DFT results

LuCu2GeP in I4mm, no. 107; PBEsol+U+SOC; density of states within about 0.2 eV of the Fermi level 0.443 states/eV per atom
MnGa4 in Im-3m, no. 229; PBEsol (remark: not the ground state); density of states within about 0.2 eV of the Fermi level 0.444 states/eV per atom; spin polarisation near the Fermi level 44.71 %; largest spin moment on one atom 0.583 μB; magnetocrystalline anisotropy (positive for an easy axis) 0.000 meV/atom; magnetocrystalline anisotropy per volume (positive for an easy axis) 0.000 MJ/m³; orbital moment of the most magnetic element -0.007 μB; vs expt.: ordered moment 0.8 μB (for Mn, at 1.5 K, by neutron powder diffraction, on a polycrystal)
ScZrCo4 in F-43m, no. 216; SCAN+rVV10; density of states within about 0.2 eV of the Fermi level 1.003 states/eV per atom
RuIr5 in Cmmm, no. 65, (001) in-plane biaxial strain of +1%; WC; density of states within about 0.2 eV of the Fermi level 0.892 states/eV per atom
IrLiIn2 in Fm-3m, no. 225; M06-SX; density of states within about 0.2 eV of the Fermi level 0.269 states/eV per atom; mean Fermi velocity 12.31 10⁵ m/s
Mo2BGa in P63/mmc, no. 194; r2SCAN+SOC; density of states within about 0.2 eV of the Fermi level 0.466 states/eV per atom
Pt5Au (110) surface in P4/mmm, no. 123, 5.9 Å thin film; r2SCAN+SOC (remark: doubtful); density of states within about 0.2 eV of the Fermi level 1.378 states/eV per atom
La2RhSn4 (110) surface in Amm2, no. 38, 8.1 Å thin film; BEEF-vdW; density of states within about 0.2 eV of the Fermi level 0.730 states/eV per atom
D019 WIr3, sheared by +6.75% between the [11-20] and [1-100] axes; mBEEF; density of states within about 0.2 eV of the Fermi level 0.545 states/eV per atom
Cr in Im-3m, +1% biaxial strain in the (001) plane, other dimensions held; PBEsol; density of states within about 0.2 eV of the Fermi level 0.708 states/eV per atom; mean Fermi velocity 5.162 10⁵ m/s; mean in-plane stress, positive in tension 6.488 GPa
La8PtAu2 (110) surface in C2/m, no. 12, 15.0 Å thin film; r2SCAN+D3(BJ); density of states within about 0.2 eV of the Fermi level 1.170 states/eV per atom
ordered Si0.5Ge0.125Sn0.375 in Pmm2, no. 25, (010) in-plane biaxial strain of -0.8%; PBEsol; density of states within about 0.2 eV of the Fermi level 0.046 states/eV per atom; energy relative to the unstrained cell 1.420 meV/atom; mean in-plane stress, positive in tension -1.119 GPa
Ti2CrRh in P4/mmm; HSE12; density of states within about 0.2 eV of the Fermi level 0.592 states/eV per atom; mean Fermi velocity 4.135 10⁵ m/s
MnRu3Co2 in Amm2; r2SCAN; density of states within about 0.2 eV of the Fermi level 1.090 states/eV per atom
ZrS in P4/nmm, no. 129, uniaxial strain ∥ [100]: +2%, transverse dimensions constant; LDA; density of states within about 0.2 eV of the Fermi level 0.718 states/eV per atom; mean Fermi velocity 4.578 10⁵ m/s
Y3ZnIn2Al3 in P-62m, no. 189; r2SCAN; density of states within about 0.2 eV of the Fermi level 0.386 states/eV per atom